Simulation summary

| Crystal | Space group | Case | experimental value | Method | Remark | Result |
|---|---|---|---|---|---|---|
| Sr<sub>2</sub>IrCuN<sub>2</sub> | #47 | constrained to the Ca<sub>2</sub>IrCuN<sub>2</sub> lattice | - | MACE-MPA-0 (machine-learned potential) | - | lowest q = 0 optical phonon frequency ν<sub>opt</sub> (minus sign if imaginary) 67.96 1/cm |
| CsPb<sub>2</sub>F<sub>5</sub> | #139 | - | - | LDA | - | lowest q = 0 optical phonon frequency ν<sub>opt</sub> (minus sign if imaginary) 47.91 1/cm |
| Ta<sub>4</sub>MoPd | #123 | - | - | EAM (force field) | - | lowest q = 0 optical phonon frequency ν<sub>opt</sub> (minus sign if imaginary) 69.26 1/cm |
| Ba<sub>2</sub>N<sub>2</sub>H | #15 | +2% isotropic strain within the (001) plane | - | r²SCAN | - | lowest q = 0 optical phonon frequency ν<sub>opt</sub> (minus sign if imaginary) 56.71 1/cm |
| ZnNi<sub>2</sub>Si<sub>2</sub> | #139 | - | - | PBEsol | - | lowest q = 0 optical phonon frequency ν<sub>opt</sub> (minus sign if imaginary) -56.57 1/cm |
| NbP (niobium phosphide) | #62 | constrained to the WP lattice | - | PET-OMAD-S (machine-learned potential) | - | lowest q = 0 optical phonon frequency ν<sub>opt</sub> (minus sign if imaginary) 166.9 1/cm |
| C<sub>14</sub>H<sub>14</sub>B<sub>2</sub>N<sub>2</sub>O<sub>12</sub>Pt | #2 | at 3 GPa | - | r2SCAN+D3(BJ) | - | lowest q = 0 optical phonon frequency ν<sub>opt</sub> (minus sign if imaginary) 43.84 1/cm |
| GaAl3As2Bi2 | P3m1 | on the lattice of GaAl3As2Sb2 | - | PET-MAD-S 1.6 (machine-learned potential) | - | lowest q = 0 optical phonon frequency ν<sub>opt</sub> (minus sign if imaginary) 32.66 1/cm |
| PbGe<sub>8</sub>Si<sub>3</sub> | #156 | at 4 GPa | - | PBEsol | - | lowest q = 0 optical phonon frequency ν<sub>opt</sub> (minus sign if imaginary) 25.16 1/cm |
| AlGaSe5 | I-4 | at 1.5 GPa | - | r²SCAN | - | lowest q = 0 optical phonon frequency ν<sub>opt</sub> (minus sign if imaginary) 93.70 1/cm; relative permittivity ε<sub>r</sub> (electronic contribution, averaged over directions) 9.253; static refractive index n(0) averaged over directions 3.042; birefringence (n<sub>e</sub> − n<sub>o</sub>) -0.690 |
| K<sub>4</sub>SnGeSe<sub>2</sub>Te<sub>2</sub> | #6 | - | - | PET-OMat-S+D3(BJ) (machine-learned potential) | - | lowest q = 0 optical phonon frequency ν<sub>opt</sub> (minus sign if imaginary) 40.76 1/cm |
| GaAl<sub>2</sub>BSb<sub>4</sub> | #160 | - | - | PBEsol | - | lowest q = 0 optical phonon frequency ν<sub>opt</sub> (minus sign if imaginary) 39.67 1/cm |
| LiScNiGe | #216 | - | - | MACE-MPA-0+D3(BJ) (machine-learned potential) | - | lowest q = 0 optical phonon frequency ν<sub>opt</sub> (minus sign if imaginary) 188.1 1/cm |
| Li<sub>4</sub>Cl<sub>3</sub>Br | #221 | +2.4% isotropic strain within the (001) plane | - | HSE06 | - | lowest q = 0 optical phonon frequency ν<sub>opt</sub> (minus sign if imaginary) -47.45 1/cm |
| MgInBr<sub>2</sub>Cl | #123 | uniaxially strained by +1% along [110] | - | r²SCAN | - | lowest q = 0 optical phonon frequency ν<sub>opt</sub> (minus sign if imaginary) -31.50 1/cm |
| Nb2MoAu | Fm-3m | - | - | HSE06 | - | lowest q = 0 optical phonon frequency ν<sub>opt</sub> (minus sign if imaginary) 124.7 1/cm |
| CsClF<sub>6</sub> | #148 | - | - | r²SCAN | - | lowest q = 0 optical phonon frequency ν<sub>opt</sub> (minus sign if imaginary) 65.97 1/cm; relative permittivity ε<sub>r</sub> (electronic contribution, averaged over directions) 2.420; static refractive index n(0) averaged over directions 1.556; birefringence (n<sub>e</sub> − n<sub>o</sub>) 0.016 |
| Nb<sub>2</sub>TiMo | #35 | - | Nb2TiMo (alloy, Im-3m): electron–phonon coupling constant 0.55 (by McMillan's formula, McMillan formula from Tc and Debye temperature) | PBEsol | - | lowest q = 0 optical phonon frequency ν<sub>opt</sub> (minus sign if imaginary) 85.43 1/cm; dimensionless electron–phonon coupling λ<sub>el</sub>-ph 1.165; 300 K electron mean free path 2.246 nm |
| cubic manganese hexafluorozirconate | - | - | - | AM05 | - | lowest q = 0 optical phonon frequency ν<sub>opt</sub> (minus sign if imaginary) 33.96 1/cm |
| RhCo2Ni | P4mm | - | - | SevenNet-l3i5 (machine-learned potential) | - | lowest q = 0 optical phonon frequency ν<sub>opt</sub> (minus sign if imaginary) 106.7 1/cm |
| CoCu<sub>2</sub>Al<sub>4</sub> | #12 | - | - | EAM (force field) | doubtful: it relaxed to a cell whose proportions differ from the given one's by over 8% | lowest q = 0 optical phonon frequency ν<sub>opt</sub> (minus sign if imaginary) 90.71 1/cm |
| Li<sub>3</sub>POSe<sub>3</sub> | #8 | - | - | r²SCAN | - | lowest q = 0 optical phonon frequency ν<sub>opt</sub> (minus sign if imaginary) 67.74 1/cm |
| FePb<sub>2</sub> | #136 | - | - | HSE06 | not the ground state; doubtful: the cell isn't fully relaxed | lowest q = 0 optical phonon frequency ν<sub>opt</sub> (minus sign if imaginary) -28.51 1/cm |
| LaCu<sub>2</sub>O<sub>4</sub> | #88 | - | - | MACE-MPA-0 (machine-learned potential) | - | lowest q = 0 optical phonon frequency ν<sub>opt</sub> (minus sign if imaginary) 125.8 1/cm |